Calculated properties

When β-AgI [P63mc] (at 2 GPa) is calculated with r²SCAN (remark: without LO-TO splitting), the top optical phonon is 132 cm⁻¹. As measured, AgI (P63mc) has a highest zone-centre phonon of 112 cm⁻¹ (nanostructure, Raman scattering). When rock-salt scandium monosulfide (at 8 GPa) is calculated with PBEsol (remark: without LO-TO splitting), the top optical phonon is 368 cm⁻¹. We ran r²SCAN on TiMoC [I41md] (remark: without LO-TO splitting) and found that its top optical phonon is 696 cm⁻¹. We ran PET-MAD-S 1.6 (machine-learned potential) on TaNbB2 [P-6m2, #187] (remark: without LO-TO splitting) and found that its top optical phonon is 586 cm⁻¹. We ran PBE on fluorite-type LaH2 [Fm-3m] (-0.5% biaxial strain in the (001) plane) (remark: without LO-TO splitting) and found that its top optical phonon is 942 cm⁻¹. We ran PBEsol on KAsF6 [R-3m] (remark: without LO-TO splitting) and found that its top optical phonon is 665 cm⁻¹. In experiments on KAsF6 (R-3), the highest zone-centre phonon is 703 cm⁻¹ (powder, infrared absorption). When RuMo [R-3m, #166] is calculated with MACE-MPA-0 (machine-learned potential) (remark: without LO-TO splitting), the top optical phonon is 61 cm⁻¹. We ran PBEsol on HfWVC3 [P3m1, #156] (remark: without LO-TO splitting) and found that its top optical phonon is 667 cm⁻¹. When PbMgSe2 [R-3m, #166] is calculated with PBEsol (remark: without LO-TO splitting), the top optical phonon is 221 cm⁻¹. We ran r²SCAN+rVV10 on AcScO3 [R3m, #160] (remark: without LO-TO splitting) and found that its top optical phonon is 613 cm⁻¹. When KRh2P2 [I4/mmm] is calculated with PET-OMAD-S (machine-learned potential) (remark: without LO-TO splitting), the top optical phonon is 374 cm⁻¹. We ran WC on rock-salt tin arsenide (at 4.5 GPa) (remark: without LO-TO splitting) and found that its top optical phonon is 119 cm⁻¹.